Calculated properties

At the r²SCAN+SOC level, InHgPdBa (R3m, no. 160) shows a mean atomic volume of 29 A^3/atom. According to DFT (PBEsol), Nb2LaSi2C (P4/mmm, no. 123) has a mean atomic volume of 17 A^3/atom. At the MACE-MPA-0 (machine-learned potential) level, InCu5 (P-62m, no. 189) shows a mean atomic volume of 14 A^3/atom. At the HSE03 level, MgLaIrGe2 (I-4m2) shows a mean atomic volume of 20 A^3/atom. According to DFT (PBEsol), AlRhWNb (P4mm, no. 99) has a mean atomic volume of 15 A^3/atom. According to SevenNet-l3i5 (machine-learned potential), ordered Zn0.6Hg0.4Se (R3m, no. 160) has a mean atomic volume of 26 A^3/atom. According to PET-OMat-S (machine-learned potential), Y4Pd2ZnGa (R-3m) has a mean atomic volume of 22 A^3/atom. According to r2SCAN meta-GGA, LaIn2Sn2 (Cmcm) has a mean atomic volume of 27 A^3/atom. Experiment gives SnBaS2 (P21/c) a volume of 28.57 Å³/atom (diffraction). At the r²SCAN+rVV10 level, SnBaS2 (Pmc21, no. 26) shows a mean atomic volume of 28 A^3/atom. When Mn6ScGe6 (P6/mmm) is measured, the volume is 14.33 Å³/atom (diffraction). According to r2SCAN meta-GGA, Mn6ScGe6 (Immm, no. 71) has a mean atomic volume of 14 A^3/atom. According to r2SCAN meta-GGA, NiMgN (P4/mmm, no. 123) has a mean atomic volume of 11 A^3/atom. At the r2SCAN meta-GGA level, Rh2FeB (Pnma, no. 62) shows a mean atomic volume of 12 A^3/atom.